Within r2SCAN, tetragonal InIr2Ti (P4/mmm) (remark: metallic, and in good metals electrons carry most of the heat) is found to have a K/μ of 2.53, a longitudinal sound velocity vL of 4.70 km s⁻¹, a transverse sound velocity of 2.39 km s⁻¹, a Debye-averaged speed of sound of 2.68 km s⁻¹, a Debye temperature (ΘD) of 317 K and a κ_min of 0.83 W/m-K. Within r2SCAN, La2AlSn2 (Immm) is found to have a Vzz(La) of 1.94 ×10²¹ V/m², an asymmetry parameter η of the La EFG tensor of 0.55, a modulus of the lanthanum nuclear quadrupole coupling e²Qq/h of 9.65 MHz, a position of the highest-frequency peak in the lanthanum NQR spectrum of 2.00 MHz, a Vzz(Al) of -1.98 ×10²¹ V/m² and an asymmetry parameter η of the Al EFG tensor of 0.51. Within r2SCAN, tetragonal Mo4TaV5 (P4/mmm) is found to have a Vzz(Ta) of -1.05 ×10²¹ V/m², an asymmetry parameter η of the Ta EFG tensor of 0.00, a modulus of the tantalum nuclear quadrupole coupling e²Qq/h of 80.4 MHz and a position of the highest-frequency peak in the tantalum NQR spectrum of 17.2 MHz. Within r2SCAN, orthorhombic Ge2NiTb3 (Pnma) is found to have a Tb 5d contribution to N(EF) in states per eV per Tb atom of 0.48, a Ni 3d contribution to N(EF) in states per eV per Ni atom of 0.28, a Ge 4s contribution to N(EF) in states per eV per Ge atom of 0.006 and a Ge 4p contribution to N(EF) in states per eV per Ge atom of 0.19. Within PBEsol, NiAs-type NbS (P63/mmc) (remark: without LO-TO splitting) is found to have a maximum zone-center phonon frequency (no LO-TO splitting) of 399 cm⁻¹. Within r2SCAN, half-Heusler LuPtSb (F-43m) (at 300 K) is found to have a cubic force at classical thermal amplitudes (% of harmonic) of 16, a 100 × τ_4ph⁻¹/τ_total⁻¹ for heat-carrying modes of 8 and a percent of lattice heat conduction due to interband phonon tunneling of 1. tetragonal Ba11O24Os4 (I41/a) was studied in r2SCAN, where its shear modulus equals 37.8 GPa, its Young's modulus E equals 99.7 GPa, its transverse contraction ratio equals 0.32, its ρ_calc equals 7.02 g/cm3, its B equals 92.0 GPa and its universal anisotropy equals 0.01. Experimentally, AgF2 (Pbca) has a volume of 13.59 Å³/atom (diffraction). Within r2SCAN+rVV10, alpha-AgF2 (Pbca) is found to have an atomic volume of 13.6 Å^3/atom. Within r2SCAN, the (011) surface of MoTe2O7 (P21/c) (ending in half a plane of O over Te) is found to have a change in distance of the outermost O atoms from the slab midplane on relaxation of 0.16 Å. Experiment gives MoO3 (Pnma) a volume of 12.69 Å³/atom (diffraction). Within r2SCAN, MoO3 (P21212) is found to have an atomic volume of 14.3 Å^3/atom. Within r2SCAN+U, monoclinic MnO6Sr2Te (P21/c) is found to have an average Bader charge of Sr of 1.64 e, an average Bader charge of Mn of 1.59 e, an average Bader charge of Te of 3.38 e and an average Bader charge of O of -1.37 e. Within r2SCAN, tetragonal Ag3S4Sb (I-42m) is found to have a 11 component of the elastic stiffness tensor in Voigt notation of 62.6 GPa, a 12 component of the elastic stiffness tensor in Voigt notation of 49.9 GPa, a 13 component of the elastic stiffness tensor in Voigt notation of 49.4 GPa, a 33 component of the elastic stiffness tensor in Voigt notation of 63.9 GPa, a 44 component of the elastic stiffness tensor in Voigt notation of 15.7 GPa and a 66 component of the elastic stiffness tensor in Voigt notation of 18.8 GPa.